DFT results

Ag<sub>2</sub>SiO<sub>3</sub> (P2<sub>1</sub>2<sub>1</sub>2<sub>1</sub>, orthorhombic), substitutional N on the O site, site 4a at 0.2 0.65 0.71 | HSE06 hybrid DFT | transition level above valence band (+1/0): 0.25 eV | transition level below conduction band (+1/0): 1.76 eV | transition level above valence band (0/-1): 1.03 eV | transition level below conduction band (0/-1): 0.98 eV
BaAsSe<sub>3</sub> (P2<sub>1</sub>/c, monoclinic), substitutional Br on the Se site, site 4e at 0.13 0.19 0.95 | DD-RSH-CAM (remark: further charges may be stable) | transition level above valence band (+1/-1): 1.51 eV | transition level below conduction band (+1/-1): 1.35 eV
K2NiF4-type Cs<sub>2</sub>CdCl<sub>4</sub> (I4/mmm, tetragonal) | HSE06 hybrid DFT | calculated least direct gap: 5.05 eV | calculated band gap with spin-orbit coupling: 4.53 eV [experimental value: Cs2CdCl4 (Ruddlesden-Popper n=1, I4/mmm): optical gap = 4.91 eV (nanostructure, 11 nm, diffuse reflectance UV-vis)]
GeSbSe glass (atomic ratio Ge:Sb:Se = 31:36:33) | r2SCAN+rVV10 (remark: a learned potential made the glass; its conductivities tend to be high) | Cahill-Pohl minimum thermal conductivity at 300 K: 0.34 W/(m K) | Cahill-Pohl minimum thermal conductivity at high temperature: 0.34 W/(m K) | longitudinal speed of sound: 2.73 km/s | transverse speed of sound: 1.53 km/s